Calculated properties

ZrTiAs2 (P-6m2, #187) | r2SCAN meta-GGA | V/N: 19 Å³ per atom
Mg2In3Ga2 (P-1, #2) | r2SCAN meta-GGA | V/N: 23 Å³ per atom
molybdenum (Mo) (Cccm, #66) | PET-OMat-S (machine-learned potential) | V/N: 16 Å³ per atom [experiment: Mo (Im-3m): volume = 15.59 Å³/atom (diffraction)]
MgTaCo4 (F-43m, #216) | r2SCAN meta-GGA | V/N: 13 Å³ per atom
CsCl-type iron monosilicide, at 12 GPa | DFT-LDA | V/N: 10 Å³ per atom
NaLa2TlTe4 (P2/m, #10) | B3LYP | V/N: 39 Å³ per atom
CoPd6Cu (Fm-3m, #225) | r2SCAN meta-GGA | V/N: 14 Å³ per atom
Sc2In4Te5S3 (Pm, #6) | r2SCAN+D3(BJ) | V/N: 30 Å³ per atom
Au4Pb (I4/m, #87) | r2SCAN+SOC | V/N: 20 Å³ per atom
Zr3Fe5P4 (Pm) | r2SCAN meta-GGA | V/N: 14 Å³ per atom
Ni3(O2)4 (R-3, #148) | r2SCAN meta-GGA | V/N: 9 Å³ per atom
K3Np2O5F2 (I4/mmm, #139) | r2SCAN meta-GGA | V/N: 17 Å³ per atom